Calculated properties

Compound	Space group	Case	Method	Remark	Highest Γ-point phonon frequency [cm-1]	experiment
B2 PdCu	Pm-3m	-	LDA	without LO-TO splitting	230	-
PdS	P4₂/mmc	-	PET-OMAD-S (machine-learned potential)	without LO-TO splitting	412	PdS (tetragonal PdS, P42/m): highest zone-centre phonon = 400.1 cm⁻¹ (ceramic, 10 K, Raman scattering)
zinc-blende BP	-	-	PBEsol	without LO-TO splitting	811	highest zone-centre phonon = 794 cm⁻¹ (zinc blende, 300 K, Raman scattering)
WNb	Pm-3m	-	PET-OMAD-S (machine-learned potential)	without LO-TO splitting	234	-
rock-salt PbS	-	(001) plane strained biaxially by +2.4%	PBEsol	without LO-TO splitting	75	unstrained PbS (Fm-3m): highest zone-centre phonon = 65.04 cm⁻¹ (300 K, zone-centre TO phonon)
Ag₂GaBSe₄	Pc	-	r2SCAN+rVV10	without LO-TO splitting	578	-
Na₄LiIO₆	C2/m	-	r2SCAN	without LO-TO splitting	677	-
Hf₂TiCN₂	P-3m1	-	PBEsol	without LO-TO splitting	643	-
claudetite II (As2O3)	P21/c	-	HSE06+D3	without LO-TO splitting	862	highest zone-centre phonon = 814 cm⁻¹ (Raman)
WC-type ZrS	P-6m2	-	GFN1-xTB (tight binding)	without LO-TO splitting	213	-
LiTa(BO3)2	R-3	-	HSE06	without LO-TO splitting	1253	-
half-Heusler ScAuSn	-	pressure: 1.5 GPa	PBEsol	without LO-TO splitting	214	-